DFT results

Within r2SCAN, LaPt$_{5}$As in R$\bar{3}$m is found to have a volume per atom of 18.1 Å³ per atom.

ordered Zr$_{0.75}$Ti$_{0.25}$N in R$\bar{3}$m was studied in r2SCAN, where its volume per atom equals 11.4 Å³ per atom.

Within r2SCAN, Al$_{2}$UO$_{6}$ in P$\bar{3}$1m is found to have a volume per atom of 10.4 Å³ per atom.

KYSe$_{2}$ in R$\bar{3}$m was studied in PBEsol, where its volume per atom equals 28.1 Å³ per atom.

antifluorite disodium selenide was studied in LDA, where its volume per atom equals 24.5 Å³ per atom. Experiment gives Na2Se (Fm-3m) a volume of 26.31 Å³/atom (diffraction).

NiVCl6 in P312 was studied in r2SCAN+U, where its volume per atom equals 24.3 Å³ per atom.

Within r2SCAN, BaB$_{2}$Se$_{6}$ in Cmce is found to have a volume per atom of 25.7 Å³ per atom. In the lab, BaB2Se6 (Cmce) shows a volume of 24.85 Å³/atom (diffraction).

LuHfOs2 in Fm-3m (no spin) was studied in r2SCAN, where its volume per atom equals 17.6 Å³ per atom.